First-principles data

Q: What does r²SCAN give for ReTc2N (space group P-6m2, no. 187)?
A: The imaginary part of the interband dielectric function at 0.5 eV is 16, the imaginary part of the interband dielectric function at 0.75 eV is 19, the imaginary part of the interband dielectric function at 1 eV is 24, the imaginary part of the interband dielectric function at 1.25 eV is 25, the imaginary part of the interband dielectric function at 1.5 eV is 19 and the imaginary part of the interband dielectric function at 2 eV is 30.

Task: estimate the r²SCAN result for UCuSn (space group P63/mmc).
Answer: ρλ along the worst axis 83.9 ×10⁻¹⁶ Ω m²

Q: What does PBE0 give for the fluorine interstitial adjacent to a silicon-for-zirconium substitution (F_i–Si_Zr) in baddeleyite (ZrO2) (remark: Si_Zr–F_i can rearrange into a lower defect; the host may rearrange around Si_Zr–F_i(+2); F_i(+1) can rearrange into a lower defect; F_i can rearrange into a lower defect)?
A: The E_bind (Si_Zr^{•} + F_i^{•} ⇌ (Si_Zr-F_i)^{••}, > 0 is attractive) is 0.39 eV.

Task: estimate the r²SCAN result for MoTeO6 (space group R-3).
Answer: ε(0) 53.9

Q: What does r2SCAN+rVV10 give for β-Ta2N (0001)/rhombohedral MoS2 (0001)?
A: The shortest interfacial contact distance is 2.46 Å and the dipole-induced potential shift at the interface is -0.06 eV.

Task: estimate the HSE06+SOC result for holes in BaNb2O6 (space group Pmma, no. 51).
Answer: Seebeck coefficient at 900 K and a carrier concentration of 1e+18 cm⁻³ 825 uV/K, Seebeck coefficient at 900 K and a carrier concentration of 1e+19 cm⁻³ 627 uV/K, Seebeck coefficient at 900 K and a carrier concentration of 1e+20 cm⁻³ 428 uV/K and Seebeck coefficient at 900 K and a carrier concentration of 1e+21 cm⁻³ 229 uV/K

Task: estimate the r2SCAN+rVV10 with HSE06 band edges result for a fluorine-for-tellurium substitution (F_Te) in Zn3BeTe4 (space group I-42m, no. 121) (in the growth that favours it most).
Answer: defect formation energy at the valence band maximum (q = +1) 1.59 eV, defect formation energy at the valence band maximum (q = 0) 3.29 eV, defect formation energy at the valence band maximum (q = -1) 4.10 eV, defect formation energy at the valence band maximum (q = -2) 6.09 eV and defect formation energy at the valence band maximum (q = -3) 8.64 eV

Q: What does r²SCAN give for SmTaN2 (space group P6_3/mmc, no. 194) (remark: 4f moments left out)?
A: The magnetic moment per atom is 0.00 μB/atom.

Task: estimate the r²SCAN result for PtAg2Cu (space group Cmmm, no. 65) (on the lattice of PtPd2Cu).
Answer: density of electronic states g(E) within roughly 0.2 eV on either side of the Fermi level 0.306 states/eV per atom, average electron speed at the Fermi level 8.610 10⁵ m/s, intraband plasma frequency ωp (isotropic average) 6.942 eV and (ρλ)_avg over directions 9.925 10⁻¹⁶ Ω m²

Task: estimate the r²SCAN result for YbNiSi2 (space group Cmcm, no. 63) (remark: without LO-TO splitting).
Answer: highest optical phonon frequency at Γ 437 cm⁻¹

Task: estimate the r²SCAN result for YC2 on β-Ga2O3(100).
Answer: interfacial energy γ -1.43 J/m2

Task: estimate the GGA-PBEsol result for Ta3W13 (space group Amm2) (-1% uniaxial strain along [010]).
Answer: volume per atom 16.0 Å³ per atom

Task: estimate the M08-HX result for Cd4Hg2STe5 (space group P3m1, no. 156) (+1% biaxial strain in the (0001) plane).
Answer: calculated band-gap energy 2.53 eV

Task: estimate the LDA result for rock-salt MgS.
Answer: volume per atom 16.9 Å³ per atom
Experiment gives it a volume of 17.61 Å³/atom (diffraction).

Task: estimate the r2SCAN+rVV10 result for half-Heusler YPtSb (110)/tetragonal Si3Ge (112) [diamond structure (110)].
Answer: ideal work of separation (W_sep) 2.07 J/m2, shortest interfacial contact distance 2.40 Å and dipole-induced potential shift at the interface -1.04 eV

Q: What does r2SCAN+SOC give for electrons in BaBiO(AsO4) (space group P-1, no. 2)?
A: The Seebeck coefficient at 300 K and a carrier concentration of 1e+18 cm⁻³ is -570 uV/K, the Seebeck coefficient at 300 K and a carrier concentration of 1e+19 cm⁻³ is -374 uV/K, the Seebeck coefficient at 300 K and a carrier concentration of 1e+20 cm⁻³ is -197 uV/K and the Seebeck coefficient at 300 K and a carrier concentration of 1e+21 cm⁻³ is -74 uV/K.